Calculated properties

compound; space group; case; theory; remark; result; observed
cubic O3 Ra1 Sn1; Pm-3m; -; r2SCAN meta-GGA; -; "elastic shear modulus 99.6 GPa; Young's modulus (Y) 245 GPa; ν 0.23; volumetric mass density 8.93 g/cm^3; bulk modulus −V(∂P/∂V) 152 GPa; Ranganathan–Ostoja-Starzewski anisotropy index 0.04"; -
film of I4/mmm TiGa3 (112) on Fm-3m PrN (100); -; -; r2SCAN+rVV10; this method failed a lab check: work of separation; ideal work of separation 1.79 J m⁻²; -
rhombohedral Cd1 Se7 Zn6; R3m; +1.5% biaxial strain in the (0001) plane, other dimensions held; Stillinger-Weber (force field); -; "E_strain 5.175 meV/atom; average in-plane stress (σ_xx + σ_yy)/2 (tensile > 0) 2.342 GPa"; -
CoRhMnAl; Fm-3m; substitutionally disordered alloy; r2SCAN meta-GGA; -; volume per atom 12.6 A^3/atom; -
monoclinic Cd3 S2 Te1; Cm; -; r2SCAN meta-GGA; -; directionally averaged hole effective mass (harmonic mean) 0.293 m₀; -
AlP; P63mc; temperature: 300; Boltzmann equation in r2SCAN+rVV10; -; "r²SCAN+rVV10 κ_l,avg at T = 300 K 85.8 W m⁻¹ K⁻¹; κ_lat along the lowest-conductivity axis (T = 300 K, BTE, r²SCAN) 76.20 W m⁻¹ K⁻¹; κ_L anisotropy (max/min) at 300 K from the r²SCAN phonon BTE 1.19; average phonon linewidth-to-frequency ratio at 300 K from the Boltzmann transport equation with r2SCAN 0.30 %; proportion of κ_L due to wave-like phonon tunnelling at 300 K (Boltzmann equation, r2SCAN) 0.00 %"; AlP (zincblende, F-43m): thermal conductivity = 0.9 W/(cm K)
triclinic C50H60N4S2; P-1; -; rVV10; doubtful: the cell isn't fully relaxed; volume per atom 9.0 A^3/atom; volume = 9.71 Å³/atom (293 K, diffraction)
Nb6SnSb; Pm-3; -; r2SCAN meta-GGA; -; "occupation n_5s per Sb atom 1.3; normalized first moment of the occupied Sb 5s projected density of states about E_F -10.54 eV; occupation n_5p per Sb atom 3.3; normalized first moment of the occupied Sb 5p projected density of states about E_F -4.11 eV"; -
tetragonal Cu1 Ga1 Se4 Sn1; I-4; +1% biaxial strain in the (001) plane; r2SCAN meta-GGA; -; "E_strain 0.783 meV/atom; average in-plane stress (σ_xx + σ_yy)/2 (tensile > 0) 0.531 GPa"; -
orthorhombic Mo4 Ta1 W3; Pmmm; +0.75% biaxial strain in the (100) plane; DFT (PBEsol); without LO-TO splitting; highest Γ-point phonon frequency 260 cm^-1; -
hexagonal B2 La1 Rh3; P6/mmm; -; r2SCAN meta-GGA; -; net magnetization 0.00 Bohr magnetons per atom; -
hexagonal Sn1 Yb2; P63/mmc; -; r2SCAN meta-GGA; One compound that might be among its lowest competing phases, Yb5Sn3 (from the Materials Project, space group P6_3/mcm, with 16 atoms in its primitive cell), went uncalculated, so the energy above the hull may be too low; energy above hull (E_hull) 0.0 meV/atom; -
monoclinic Ag5 F8; C2/m; -; HSE06 hybrid DFT; -; "largest unsigned sphere-projected magnetic moment among silver sites 0.56 Bohr magnetons; largest unsigned sphere-projected magnetic moment among fluorine sites 0.14 Bohr magnetons"; -
cubic Al1 Rh1 Y4; F-43m; neutral V_Al defect, Al-rich; r2SCAN meta-GGA; -; unrelaxed defect formation energy 2.59 eV; -
Mg0.25Zn0.75Se; P63mc; substitutionally disordered alloy; HSE06 hybrid DFT; -; "computed band gap in the presence of spin-orbit coupling 2.63 eV; computed bowing constant of the band gap 0.33 eV"; -
cubic Si6 Tc7 U4; Im-3m; -; r2SCAN meta-GGA; -; "saturation magnetisation μ_0M_s 0.12 T; spin polarization at E_F 20 %"; -